DFT results

We ran HSE06 hybrid DFT on Ce1 Cr2 I1 O8 in Cmmm, no. 65 and found that its computed energy gap is 0.00 eV.
When Be24 Sn1 Te32 Zn7 in P-43m, no. 215 is calculated with r2SCANh, the computed energy gap is 1.43 eV.
When ordered Hf0.75Zr0.25S2 in R-3m, no. 166 is calculated with SCAN0 (remark: doubtful: the step to a band edge, which was taken from another method's bands, may not hold here), the computed energy gap is 2.65 eV.
When Be1 Ca2 H2 Mg1 Sb2 in P3m1, no. 156 (2/2 SL) is calculated with CAM-B3LYP, the computed energy gap is 3.87 eV.
When As2 O8 Sr1 V1 in C2/m, no. 12 is calculated with HSE06 hybrid DFT, the computed energy gap is 3.12 eV.
We ran HSE06 hybrid DFT on Eu1 K2 Nb2 O7 in I4/mmm, no. 139 and found that its computed energy gap is 0.06 eV.
When Li4RhF7 in F-43m is calculated with HSE06 hybrid DFT, the computed energy gap is 4.30 eV.
When SrCdO2 in P4/mmm is calculated with LDA (VWN), the computed energy gap is 0.00 eV.
We ran N12-SX on ZnSiO3 (zinc metasilicate) in Pnma, no. 62 and found that its computed energy gap is 6.07 eV.
We ran HSE06 hybrid DFT on Ca1 Cs1 P1 in P4/nmm, no. 129 (under 8 GPa pressure) and found that its computed energy gap is 2.14 eV.
When NH4HCO2 in Pc, no. 7 is calculated with r2SCAN+rVV10, the computed energy gap is 5.03 eV.
We ran OFR2 on Pd1 Rb2 S2 in Cmc2_1, no. 36 and found that its computed energy gap is 1.16 eV.
We ran TM on Cu3 Ta1 in P-6m2, no. 187 and found that its computed energy gap is 0.00 eV.
We ran CAM-B3LYP on Ba3MgCd2O6 in C2 and found that its computed energy gap is 6.43 eV.
We ran HSE06 hybrid DFT on O8 Ta2 Zn3 in C2/c, no. 15 and found that its computed energy gap is 5.46 eV. Experiment gives O8 Ta2 Zn3 (C2/c) a band gap of 4.5 eV (powder, UV-Vis diffuse reflectance).
We ran HSE06 hybrid DFT on (NF3)(CF4) in P21/m and found that its computed energy gap is 9.17 eV.
When KCuRh2O4 in P-3m1 is calculated with r2SCAN+U, the computed energy gap is 1.50 eV.
When Co1 Hf1 Si1 in Pnma, no. 62 (+1% equibiaxial strain in (010)) is calculated with GGA-PBEsol, the computed energy gap is 0.00 eV.
We ran r2SCAN meta-GGA on C1 Co1 Np1 in P4_2/mmc, no. 131 and found that its computed energy gap is 0.00 eV.
When ThCr4Al8 in I4/mmm is calculated with r2SCAN meta-GGA, the computed energy gap is 0.00 eV.
We ran HSE06 hybrid DFT on Fe1 Na2 Ni2 O6 in C2/m, no. 12 and found that its computed energy gap is 2.26 eV.
When Os2O2BrCl3 in C2 is calculated with BEEF-vdW, the computed energy gap is 0.00 eV.
We ran HSE06 hybrid DFT on Am5 O12 Ru2 in C2/m, no. 12 and found that its computed energy gap is 0.00 eV.
When ThOTe in P4/nmm (on the r2SCAN structure) is calculated with HSE06 hybrid DFT (remark: it relaxed far from the starting structure), the computed energy gap is 1.42 eV. Measurements on it find an optical gap of 1.45 eV (at an unstated temperature, by optical absorption, on a single crystal).
When O5 Sc2 Zn2 in R3m, no. 160 is calculated with HSE06 hybrid DFT, the computed energy gap is 4.26 eV.
When As1 Bi1 Te3 in Fdd2, no. 43 is calculated with G0W0 with spin-orbit coupling, the computed energy gap is 0.42 eV.
When TlSe-type thallium monosulfide is calculated with HSEsol, the computed energy gap is 1.16 eV. Measurements on it find a band gap of 0.9 eV.
We ran r2SCAN meta-GGA on Au1 Ge1 Tm1 in P6_3mc, no. 186 (remark: 4f levels left out) and found that its computed energy gap is 0.00 eV.
When Br3 Ge1 I1 Tl2 in I4mm, no. 107 is calculated with HSE06 hybrid DFT, the computed energy gap is 1.45 eV.
When O4 Sn2 Zr1 in C2/m, no. 12 is calculated with r2SCAN+rVV10, the computed energy gap is 1.68 eV.
When a random alloy of Gd0.75Y1.25Ti2O7 in Fd-3m is calculated with HSE06 hybrid DFT, the computed energy gap is 4.47 eV.
We ran r2SCAN0 on ordered Hf0.5Ti0.5S2 in P-3m1, no. 164 (+1.2% equibiaxial strain in (0001)) and found that its computed energy gap is 2.01 eV.